DFT results

formula & symmetry & case & observed & functional & remark & result \\
\hline
Y2PSe & R-3m, No. 166 & - & - & DFT (r2SCAN) & - & ρ (I ∥ a) at 300 K 16 μΩ·cm; electrical resistivity along the c axis at 300 K 24 μΩ·cm \\
Li3Sr2C6O6N6F & P63/m, No. 176 & calculated at 300 K & - & DFT (r2SCAN) & - & a-axis lattice thermal conductivity 2.2 W m⁻¹ K⁻¹; b-direction phonon thermal conductivity k_ph 2.2 W m⁻¹ K⁻¹; κ_L,c 1.9 W m⁻¹ K⁻¹ \\
SrCu2O3 & Cmmm, No. 65 & calculated at 600 K & - & DFT (r2SCAN) & - & cubic anharmonic force as a percentage of the harmonic force at classical thermal displacements 28; % of heat-carrying phonon scattering from 4ph processes 12; percent of lattice heat conduction due to interband phonon tunneling 10 \\
Pd5AlSn & P4/mmm, No. 123 & - & - & DFT (r2SCAN) & - & imaginary part of the interband dielectric function at 3 eV 10; imaginary part of the interband dielectric function at 5 eV 5.5 \\
YPt4Zn2Al & R-3m, No. 166 & - & - & DFT (r2SCAN) & - & ρλ along the worst axis 17.3 ×10⁻¹⁶ Ω m² \\
chalcopyrite CuBS2(110)/rhombohedral strontium nitride bromide (10-14) heterointerface & - & - & - & r²SCAN+rVV10 with HSE06 band edges & - & valence-band edge of CuBS2 above that of Sr2NBr -1.09 eV; conduction-band edge of CuBS2 above that of Sr2NBr -1.23 eV \\
cubic Dy2O3 & - & fluorine replacing oxygen (FO), at the chemical potential limit most favorable to the defect & - & r²SCAN with HSE06 band edges & further charges may be stable & charge-state +1 formation energy (E_F at the VB maximum) -4.20 eV; charge-state -1 formation energy (E_F at the VB maximum) 6.35 eV \\
SnGeTe2 & - & sheet, two layers, parallel, Sn over a deeper Te & - & r²SCAN+rVV10 & - & electronic density of states near the Fermi level (within about 0.2 eV) 0.208 states/eV per atom; interlayer binding energy E_b of the two sheets 0.341 J m⁻² \\
GaRhSe3 & Pnma, No. 62 & - & - & r²SCAN+rVV10 & - & r.m.s. amplitude of vibration of gallium parallel to the a axis at 298 K 0.112 angstrom; root-mean-square displacement of gallium atoms along b at 298 K 0.097 angstrom; rms displacement of Ga along c at 298 K 0.109 angstrom; r.m.s. amplitude of vibration of rhodium parallel to the a axis at 298 K 0.082 angstrom; root-mean-square displacement of rhodium atoms along b at 298 K 0.072 angstrom; rms displacement of Rh along c at 298 K 0.084 angstrom \\
SiAs & R3m, No. 160 & - & - & r²SCAN+D3(BJ) & - & V/N 22.6 A^3/atom \\
Mg2V2O7 & P-1, No. 2 & O 1s level & - & hybrid DFT (HSE06) & - & VBM-referenced binding energy (BE) 526.50 eV \\
europium/gallium arsenide (001) metal-semiconductor junction & - & - & - & r²SCAN with HSE06 band edges & this method failed a lab check: a barrier's change between two contacts on one III–V crystal; this method failed a lab check: a barrier's change between two nitrides or other such compounds on Si or Ge & n-type Schottky barrier height 0.37 eV; p-type Schottky barrier height 0.85 eV \\
CsMnThS3 & Cmcm, No. 63 & - & - & r²SCAN+rVV10 & - & charge-current spin polarization P_j -100 % \\
SrCa3O4 & Pm-3m, No. 221 & - & - & DFT (r2SCAN) & - & r2SCAN-BTE phonon thermal conductivity at 300 K, maximised over all directions 10.97 W m⁻¹ K⁻¹ \\
HfSiO4 & I41/amd & +1.5% biaxial strain in the (001) plane & unstrained HfSiO4 (I41/amd): thermal conductivity 13.3 W/(m K) (polycrystal, 97.6% dense, 303 K, laser flash and hot disk), thermal conductivity 11 W/(m K) (polycrystal, 295 K) & DFT (PBEsol) & - & lowest zone-centre optic mode frequency (negative when imaginary) 150.5 cm⁻¹; κ_l,avg (300 K) 17.01 W m⁻¹ K⁻¹; lattice thermal conductivity κ_⊥ (normal to c) at 300 K 15.60 W m⁻¹ K⁻¹; lattice thermal conductivity in the c direction at 300 K 19.83 W m⁻¹ K⁻¹; Tr(κ_L)/3 at 300 K with zero isotopic mass variance 17.11 W m⁻¹ K⁻¹ \\
TeSeO & P21/m, No. 11 & - & - & r²SCAN + spin-orbit coupling & - & intrinsic electrical conductivity in the most conductive direction divided by the relaxation time at 900 K 0.0034 ×10¹⁸ per Ω m s; second-largest principal value of intrinsic σ/τ at 900 K 0.0011 ×10¹⁸ per Ω m s; lowest principal conductivity over scattering time at 900 K without doping 0.00049 ×10¹⁸ per Ω m s \\
La2NiPd3As4 & P-4m2, No. 115 & - & - & DFT (r2SCAN) & - & La 5d partial density of states at the Fermi level per eV per La atom 0.31; La 4f partial density of states at the Fermi level per eV per La atom 0.075; Ni 3d partial density of states at the Fermi level per eV per Ni atom 0.66; Pd 4d partial density of states at the Fermi level per eV per Pd atom 0.20; As 4s partial density of states at the Fermi level per eV per As atom 0.023; As 4p partial density of states at the Fermi level per eV per As atom 0.26 \\
MgTe(110) slab & F-43m, No. 216 & atoms: as cut & - & HSE06, as a correction to r²SCAN+rVV10 & - & surface ionization energy (HSE06) 5.50 eV; surface electron affinity χ calculated with HSE06 2.17 eV \\
Sr2PdSe & R-3m, No. 166 & - & - & PET-OMat-S (machine-learned potential) & - & C44 25.53 GPa; ν_H 0.260; longitudinal wave speed c_L in a polycrystal 3.556 km/s; polycrystalline transverse sound velocity 2.026 km/s; θ_D^el 213.2 K \\
Mn5Fe5Si6 & Amm2, No. 38 & - & - & DFT (r2SCAN) & - & magnetization M 1.52 μ_B/atom \\
GaAlSb2 & P-4m2, No. 115 & - & - & an optimally tuned hybrid (PBE-based, with a spin-orbit correction) & - & calculated direct–fundamental bandgap difference (optimally tuned hybrid functional) 0.00 eV \\
kagome FeGe & - & - & - & PET-OMATPES (a learned potential that was trained on r²SCAN), at its own relaxed structure and not DFT's & - & E_form 0.00 eV atom⁻¹ \\
La2YInC & P4/mmm & - & - & DFT (r2SCAN) & - & average Bader charge of La 1.35 e; average Bader charge of Y 1.54 e; average Bader charge of In -2.09 e; average Bader charge of C -2.15 e \\
HfPt2Si2 & I4/mmm, No. 139 & - & - & DFT (r2SCAN) & - & E_form -0.76 eV atom⁻¹ \\
Zr6AgAu2 & Fmmm, No. 69 & - & - & DFT (r2SCAN) & - & V/N 21.2 A^3/atom \\
C7H8OS2 & Pca21, No. 29 & - & - & r²SCAN+rVV10 & - & 3p-projected electron count per S site in the occupied bands 3.4; S 3p-band center vs. VBM (occupied states) -3.39 eV \\
Ti3NbC4 & Cmmm & - & - & DFT (r2SCAN) & - & vibrational Helmholtz energy A_vib at 50 K 80 meV/atom; vibrational Helmholtz energy A_vib at 100 K 79 meV/atom; vibrational Helmholtz energy A_vib at 200 K 74 meV/atom; vibrational Helmholtz energy A_vib at 298 K 63 meV/atom; vibrational Helmholtz energy A_vib at 1000 K -146 meV/atom \\
TiNb2Mo6 & P-1 & (001) surface, 15.1 Å film & - & HISS & doubtful: it includes the strain energy of another functional's geometry & surface energy σ 3.38 J m⁻² \\
In3AlSb4 & I-42m, No. 121 & oxygen replacing antimony (OSb), at the chemical potential limit most favorable to the defect & - & r²SCAN+rVV10 with HSE06 band edges & - & defect formation enthalpy with the Fermi energy at midgap 3.75 eV \\
hexagonal rhenium(0001)/trigonal Sm2O2Se(01-11) interface & - & - & - & r²SCAN+rVV10 with HSE06 band edges & this method failed a lab check: a barrier's change between two metals on one substrate; 4f levels left out & n-type Schottky barrier height 1.10 eV; p-type Schottky barrier height 1.87 eV \\
Cr5Ga & Cmmm, No. 65 & - & - & the RPA on formation and cohesion (on r²SCAN's orbitals) & - & RPA cohesive energy 3.50 eV atom⁻¹; E_f (RPA) -0.021 eV atom⁻¹ \\
Tl3Pm2ErTe6 & C2/m & - & - & r²SCAN+rVV10 & - & a-axis electron effective mass 0.41 mₑ; effective electron mass in the b direction 0.46 mₑ; effective mass of electrons along the ab-plane normal 4.1 mₑ \\